compound; symmetry; case; method; remark; calculated band gap [eV]; lab value
cubic CuSbTe; #198; -; r2SCAN; -; 0.0; -
B19 MoRh; -; +2.4% strain applied along the [100] axis; vdW-DF-cx; -; 0.0; unstrained MoRh (phase not stated): band gap = 0 eV (a metal, no gap)
triclinic SrSnNb₄O₁₂; #2; -; HSE06; -; 2.9; -
rhombohedral Sr₃Y₃ScS₈; #166; -; HSE06; -; 0.0; -
LiCa6Cu5BiP5; P-62m; -; r²SCANh; -; 0.7; -
orthorhombic CdHg₂SeTe₂; #36; (010) face, 7.8 Å slab; HSE12s; -; 1.6; -
Tl2InPaS4; P2/m; -; HSE06; -; 0.5; -
orthorhombic Rb₇NbBi₂Sb₂; #31; -; r²SCAN+rVV10; -; 1.0; -
orthorhombic Pb₄V₂O₄(Se₂O₅)(SeO₃)₄; #43; at the r2SCAN geometry; r²SCANh; -; 3.3; -
CaAcGaO4; I4mm; on the lattice of SrAcGaO4; HISS+SOC; -; 5.6; -
Au3In3Sn2; Pmm2; (110) surface, 9.5 Å film; HSE06; -; 0.0; -
rhombohedral EuY(BO₃)₂; #148; -; r2SCAN; -; 0.3; -
rhombohedral Li₄TbY₃S₈; #166; -; HSE06; 4f levels left out; 2.9; -
Ho-123 (Ba₂HoCu₃O₇); -; -; HSE06; 4f levels left out; 0.0; -
cubic Rb₆MgCl₈; #225; -; r²SCAN+rVV10; -; 5.1; -
orthorhombic GaAl₂Sb₃; #44; -; LDA; -; 0.8; -
monoclinic ZrTi₂S₅Se; #8; at the lattice parameters of ZrSn₂S₅Se; HSE06; -; 1.2; -
trigonal ordered TaMo₀.₅W₀.₅C; #156; -; HISS; -; 0.0; -
cubic ordered InAs₀.₂₅P₀.₇₅; #215; -; HSE06; -; 1.1; -
LiAg2Sc3O6; C2/m; -; DSH; -; 4.9; -
rocksalt RbH; #225; -; HSE06; -; 3.9; band gap = 4.91 eV (powder, optical transmission)
monoclinic Sc₄TiO₄Se₄; #12; -; HSE06; -; 0.6; -
cubic Fr₂RbAsI₆; #225; -; HSE06; -; 3.1; -
rhombohedral Bi₆WO₁₂; #148; -; HSE06; -; 3.6; -
Rb3RhF6; C2/m; -; r2SCAN; -; 2.8; -
hexagonal BaSr₂Au₆; #191; -; r2SCAN; -; 0.0; -
cubic antiperovskite Sr₃SiO; -; -; HSE06; -; 0.2; Sr3SiO (Pnma): band gap = 0.84 eV (powder, diffuse reflectance)
tetragonal Cs₂PtTe₈Se₈; #117; -; HSE06; -; 1.3; -
CdSn0.9Si0.1P2; I-42d; random alloy; HSE06; -; 1.3; -
monoclinic Pb₂HgO₂Cl₂; #12; biaxial ε∥ = +1.2%, (010) plane; HSE06; -; 3.3; -
tetragonal PrTeCl; #129; -; HSE06; 4f levels left out; 1.0; -
trigonal HoCrTeO₆; #163; -; r²SCAN+U; 4f levels left out; 3.2; -